First-principles data

* LaNbO4 (lanthanum niobate) [P4/nbm]: SevenNet-0 (machine-learned potential) (remark: without LO-TO splitting) highest zone-center phonon frequency 748 cm⁻¹ [expt.: LaNbO4 (monoclinic fergusonite, C2/c): highest zone-centre phonon = 803.4 cm⁻¹ (powder, 300 K, Raman spectroscopy)]
* ScTl3Si2Te6 [P-31c], temperature: 600, bands: hse06, carriers: electrons, doping: 19: strained cells' stresses (r²SCAN+rVV10) longitudinal modulus, as AMSET was given it 46 GPa
* IrLaAs [I41md]: PBEsol + spin-orbit coupling superconducting gap 0.70 meV, gap spread 35 %, London penetration depth 94 nm, coherence length 56 nm, Sommerfeld coefficient with phonon enhancement 7.4 mJ/(K² mol of formula units), states of both spins at Fermi level 0.57 per eV per atom
* LiYMo2O8 (lithium yttrium molybdate) [P-1], p-type conduction: r²SCAN + spin-orbit coupling (remark: The holes are so heavy that they may hop rather than move in bands, which the calculation assumes) Seebeck coefficient at 600 K (doping 1e+18 per cm³) 813 μV/K, Seebeck coefficient at 600 K (doping 1e+19 per cm³) 615 μV/K, Seebeck coefficient at 600 K (doping 1e+20 per cm³) 416 μV/K, Seebeck coefficient at 600 K (doping 1e+21 per cm³) 218 μV/K
* Ge2Sb2Se5 [P-3m1], electron transport: r²SCAN + spin-orbit coupling (remark: The undoped crystal's own electrons and holes change the coefficient by 10 μV/K or more up to 10²⁰ per cm³ at 300 K, up to 10²⁰ at 600 K and up to 10²¹ at 900 K, and the second set's often at heavier doping and lower temperature too. Those values hang on the overlap, and on giving electrons and holes the same relaxation time. r2SCAN can close a real gap. HSE06 gives these bands no gap) highest power factor over relaxation time (300 K) 7.6 ×10¹⁰ W/(m K² s), highest power factor over relaxation time (600 K) 18 ×10¹⁰ W/(m K² s), highest power factor over relaxation time (900 K) 23 ×10¹⁰ W/(m K² s)
* SnTe (tin(II) telluride) [R-3m], +1.5% biaxial (0001) strain at constant perpendicular cell length: r²SCAN+rVV10 (remark: without LO-TO splitting) highest zone-center phonon frequency 165 cm⁻¹
* KCaTmBr6 [P-31c]: HSE06 (remark: 4f levels left out) computed least direct gap 5.94 eV
* Pd2Mg5Ba [Immm]: r²SCAN interband ε2 (0.5 eV) 99, interband ε2 (0.75 eV) 60, interband ε2 (1 eV) 39, interband ε2 (1.25 eV) 24, interband ε2 (1.5 eV) 17, interband ε2 (2 eV) 7.5